| formula | space group | case | theory | remark | result | measured |
|---|---|---|---|---|---|---|
| Ca2LaNi4In2 | C2/m, monoclinic | - | DFT-r2SCAN | - | energy above hull 95 meV/atom; cohesive energy 3.80 eV/atom; states at Fermi level 0.61 per eV per atom; unenhanced Sommerfeld coefficient 12.96 mJ/(mol K²); density 6.16 g/cm³ | - |
| HfVGa | P4/nmm, tetragonal | - | PBEsol+DMFT | - | electronic heat capacity coefficient γ 7.761 mJ/(mol K²) | - |
| LaRuZn2 | Pnma, orthorhombic | - | DFT-r2SCAN | - | energy above hull 0.0 meV/atom; cohesive energy 3.66 eV/atom; states at Fermi level 0.63 per eV per atom; unenhanced Sommerfeld coefficient 5.92 mJ/(mol K²); density 7.87 g/cm³ | - |
| BaNiPF | P4/nmm, tetragonal | +1.6% biaxial strain in (001), no Poisson relaxation | PBEsol+DMFT | - | electronic heat capacity coefficient γ 3.556 mJ/(mol K²) | - |
| TiWGe | P-62m, hexagonal | - | PBEsol+DMFT | - | electronic heat capacity coefficient γ 6.279 mJ/(mol K²) | - |
| rock-salt SrSe | Fm-3m | - | r2SCAN+rVV10, harmonic, at constant volume | - | harmonic heat capacity at 298 K by r2SCAN 48.4 J/(mol K) | - |
| MoPt | P4/mmm, tetragonal | - | DFT-r2SCAN | - | energy above hull 66 meV/atom; cohesive energy 5.94 eV/atom; states at Fermi level 0.56 per eV per atom; unenhanced Sommerfeld coefficient 2.62 mJ/(mol K²); density 15.91 g/cm³; formation energy with spin-orbit coupling -0.279 eV/atom | MoPt (phase not stated): density = 15.7 g/cm³ (approximate) |
| BaAg4Al4 | P42/nmc, tetragonal | - | DFT-r2SCAN | - | energy above hull 45 meV/atom; cohesive energy 3.27 eV/atom; states at Fermi level 0.40 per eV per atom; unenhanced Sommerfeld coefficient 8.46 mJ/(mol K²); density 6.12 g/cm³ | - |
| Hf3Ru2 | P4/mmm, tetragonal | - | DFT-r2SCAN | - | energy above hull 24 meV/atom; cohesive energy 7.00 eV/atom; states at Fermi level 0.47 per eV per atom; unenhanced Sommerfeld coefficient 5.50 mJ/(mol K²); density 13.7 g/cm³; formation energy with spin-orbit coupling -0.676 eV/atom | - |
| K2SiO2(NH2)2 | P21/c, monoclinic | - | DFT-r2SCAN | - | isochoric heat capacity (50 K) 37 J/(mol K); isochoric heat capacity (100 K) 80 J/(mol K); isochoric heat capacity (200 K) 125 J/(mol K); isochoric heat capacity (298 K) 156 J/(mol K); isochoric heat capacity (600 K) 205 J/(mol K); isochoric heat capacity (1000 K) 231 J/(mol K) | - |
| HfNi4As4 | C2/m, monoclinic | - | PET-MAD, harmonic, on a structure that the potential relaxed and DFT didn't | - | ratio of the lowest phonon gap's upper edge to its lower (1 if there is no gap) by a learned potential 1; zero-point energy by a learned potential 31.2 meV per atom; vibrational entropy at 298 K by a learned potential 295.2 J/(mol K) | - |
| Y2Co5Ni12 | R-3m, rhombohedral | - | DFT-r2SCAN | - | energy above hull 37 meV/atom; cohesive energy 4.77 eV/atom; states at Fermi level 0.85 per eV per atom; unenhanced Sommerfeld coefficient 38.2 mJ/(mol K²); density 8.30 g/cm³ | - |
| TaTiNb4Ge4 | P4/m | - | PBEsol+DMFT | - | electronic heat capacity coefficient γ 15.37 mJ/(mol K²) | - |
| amorphous Ge27As20Te53 | - | - | r2SCAN+rVV10 | a learned potential made the glass | vibrational entropy at 300 K 5.41 k_B per atom; zero-point energy 22.2 meV/atom | - |
| HgIn2Te2 | P21/m, monoclinic | - | r2SCAN+rVV10 | - | energy above hull 86 meV/atom; cohesive energy 2.47 eV/atom; states at Fermi level 0.35 per eV per atom; unenhanced Sommerfeld coefficient 4.10 mJ/(mol K²); density 7.55 g/cm³; formation energy with spin-orbit coupling -0.260 eV/atom | - |
| ordered Co3Al0.5Ga0.5 | P4/mmm, tetragonal | - | PBEsol+DMFT | - | electronic heat capacity coefficient γ 49.88 mJ/(mol K²) | - |
| Ti2TaAg | P4/mmm, tetragonal | - | DFT-r2SCAN | - | energy above hull 66 meV/atom; cohesive energy 5.02 eV/atom; states at Fermi level 0.71 per eV per atom; unenhanced Sommerfeld coefficient 6.64 mJ/(mol K²); density 9.14 g/cm³; formation energy with spin-orbit coupling 0.025 eV/atom | - |
| Ba8SrSb6 | R-3, rhombohedral | - | r2SCAN+rVV10 | - | isochoric heat capacity (50 K) 244 J/(mol K); isochoric heat capacity (100 K) 333 J/(mol K); isochoric heat capacity (200 K) 363 J/(mol K); isochoric heat capacity (298 K) 369 J/(mol K); isochoric heat capacity (600 K) 374 J/(mol K); isochoric heat capacity (1000 K) 374 J/(mol K) | - |
| LiZnF3 | R3c, rhombohedral | - | r2SCAN, harmonic, at constant volume | - | harmonic heat capacity at 298 K by r2SCAN 105.5 J/(mol K) | - |
| RuAl2 | I4/mmm | -1.5% biaxial strain in the (100) plane | PBEsol+DMFT | - | electronic heat capacity coefficient γ 0.945 mJ/(mol K²) | - |
| Ti6V7 | R-3m, rhombohedral | - | DFT-r2SCAN | - | energy above hull 121 meV/atom; cohesive energy 4.57 eV/atom; states at Fermi level 1.69 per eV per atom; unenhanced Sommerfeld coefficient 51.7 mJ/(mol K²); density 5.44 g/cm³ | - |
| Gd5V2O12 | C2, monoclinic | - | r2SCAN+U | - | vibrational entropy (50 K) 27 J/(mol K); vibrational entropy (100 K) 97 J/(mol K); vibrational entropy (200 K) 255 J/(mol K); vibrational entropy (298 K) 390 J/(mol K); vibrational entropy (600 K) 678 J/(mol K); vibrational entropy (1000 K) 912 J/(mol K) | - |
| Cs2Mo3O10 | C2/c | - | DFT-r2SCAN | - | isochoric heat capacity (50 K) 98 J/(mol K); isochoric heat capacity (100 K) 162 J/(mol K); isochoric heat capacity (200 K) 240 J/(mol K); isochoric heat capacity (298 K) 284 J/(mol K); isochoric heat capacity (600 K) 342 J/(mol K); isochoric heat capacity (1000 K) 362 J/(mol K) | - |
| Co2In3Ni2 | R3m, rhombohedral | - | PBEsol+DMFT | - | electronic heat capacity coefficient γ 82.25 mJ/(mol K²) | - |
| GdTiO3 | Pnma | - | PBEsol+DMFT | - | electronic heat capacity coefficient γ 22.930 mJ/(mol K²) | - |
| Ga2HfO5 | P2/m, monoclinic | - | PET-MAD, harmonic, at constant volume, on a structure that the potential relaxed and DFT didn't | - | harmonic heat capacity at 298 K by a learned potential 149.6 J/(mol K) | - |
| CuAg4 | P4/nmm | - | DFT-r2SCAN | - | energy above hull 32 meV/atom; cohesive energy 3.04 eV/atom; states at Fermi level 0.26 per eV per atom; unenhanced Sommerfeld coefficient 3.10 mJ/(mol K²); density 10.2 g/cm³ | - |
| MnFeAl2 | Pmmm, orthorhombic | - | DFT-r2SCAN | - | energy above hull 29 meV/atom; cohesive energy 4.03 eV/atom; states at Fermi level 0.40 per eV per atom; unenhanced Sommerfeld coefficient 3.80 mJ/(mol K²); density 5.16 g/cm³ | - |
| Ni5SnSb | P4/mmm, tetragonal | in the Pt5SnSb lattice | PBEsol+DMFT | - | electronic heat capacity coefficient γ 19.341 mJ/(mol K²) | - |
| Ca5Cr3O12Cl | P63, hexagonal | - | r2SCAN+U | - | isochoric heat capacity (50 K) 76 J/(mol K); isochoric heat capacity (100 K) 197 J/(mol K); isochoric heat capacity (200 K) 338 J/(mol K); isochoric heat capacity (298 K) 405 J/(mol K); isochoric heat capacity (600 K) 483 J/(mol K); isochoric heat capacity (1000 K) 508 J/(mol K) | - |
| Sc2NiPt | P4/mmm | - | DFT-r2SCAN | - | energy above hull 17 meV/atom; cohesive energy 5.49 eV/atom; states at Fermi level 0.60 per eV per atom; unenhanced Sommerfeld coefficient 5.68 mJ/(mol K²); density 8.55 g/cm³; formation energy with spin-orbit coupling -0.876 eV/atom | - |
| pseudobrookite-type magnesium dititanate (MgTi2O5) | - | - | DFT-r2SCAN | - | volume at 300 K 11.48 Å³/atom; density at 300 K 3.62 g/cm³; static bulk modulus 176 GPa; bulk modulus at 0 K 171 GPa; bulk modulus at 300 K 169 GPa; heat capacity at constant pressure at 300 K 148.0 J/(mol K) | volume = 11.37 Å³/atom (diffraction), density = 3.58 g/cm³, bulk modulus = 158 GPa (karrooite, pseudobrookite type, disordered cations, isothermal, K' fixed at 4, high-pressure X-ray diffraction), heat capacity = 146.86 J/(mol K) (298 K, low-temperature calorimetry) |